Laboratory data

When NaF (rock salt, Fm-3m, 8 atoms per cell) is measured, the volume of the unit cell is 99.19 Å³.
Researchers measured Na2TeO3 (P21/c, 24 atoms per cell, diffraction) and found that its volume of the unit cell is 352 Å³.
When Li3SrMnN3 (R-3, hexagonal axes, 48 atoms per cell, single crystal, 295 K, single-crystal X-ray diffraction) is measured, the volume of the unit cell is 567.4 Å³.
When Sb2Pb2O7 (Fd-3m, Z = 8, diffraction) is measured, the volume of the unit cell is 1125 Å³.